Laboratory data

According to lab measurements, RbAg2SbS4 (P3221, Z = 3, crystal structure determination) has a unit cell volume of 635.7 Å³.